Computed values

Within PBE, Mg2AgAu (space group P4/mmm, No. 123) is found to have a density of states within about 0.4 eV of the Fermi level of 0.297 states/eV per atom. MoPt2Si3 (space group Pmc21, No. 26) (+3% uniaxial strain along [100], other dimensions held) was studied in LAK, where its density of states within about 0.4 eV of the Fermi level equals 0.194 states/eV per atom. A substitutional I impurity at the S site in TaSnS2 (space group P63/mmc, No. 194) (1 in 16) was studied in optB88-vdW (remark: doubtful), where its density of states within about 0.4 eV of the Fermi level equals 0.271 states/eV per atom. fcc Ca (space group Fm-3m, No. 225) was studied in PBEsol, where its density of states within about 0.4 eV of the Fermi level equals 1.172 states/eV per atom, its shear modulus (Hill average) equals 7.91 GPa, its Young's modulus (Hill average) equals 20.69 GPa, its elastic constant C11 equals 22.62 GPa, its elastic constant C12 equals 15.65 GPa and its elastic constant C44 equals 13.56 GPa. When it is measured, the shear modulus is 7.9 GPa, the Young's modulus is 21 GPa (fcc), the C11 is 27 GPa, the C12 is 18.22 GPa (inelastic neutron scattering) and the C44 is 16 GPa. RuPtNi2Si2Ge2 (space group Pm, No. 6) (1 + 1 superlattice) was studied in r2SCAN (remark: doubtful: the average over energy may be far from the value at the Fermi level itself, and can even change the other way), where its density of states within about 0.4 eV of the Fermi level equals 0.329 states/eV per atom. PtNiGeSi (space group Pmn21, No. 31) was studied in PBEsol, where its density of states within about 0.4 eV of the Fermi level equals 0.298 states/eV per atom. Within r2SCAN, ordered Mo0.5W0.5B2 (space group P-6m2, No. 187) (2 + 2 superlattice) is found to have a density of states within about 0.4 eV of the Fermi level of 0.246 states/eV per atom. BeAl2Rh3 (space group P-3m1, No. 164) was studied in PBEsol, where its density of states within about 0.4 eV of the Fermi level equals 0.195 states/eV per atom, its shear modulus (Hill average) equals 119.5 GPa, its Young's modulus (Hill average) equals 302.8 GPa, its highest zone-centre vibration of the computed cell equals 359.3 cm⁻¹, its energy of mixing from BeRh and AlRh in the Pm-3m structure equals -22.14 meV/atom and its Poisson's ratio (Hill average) equals 0.267.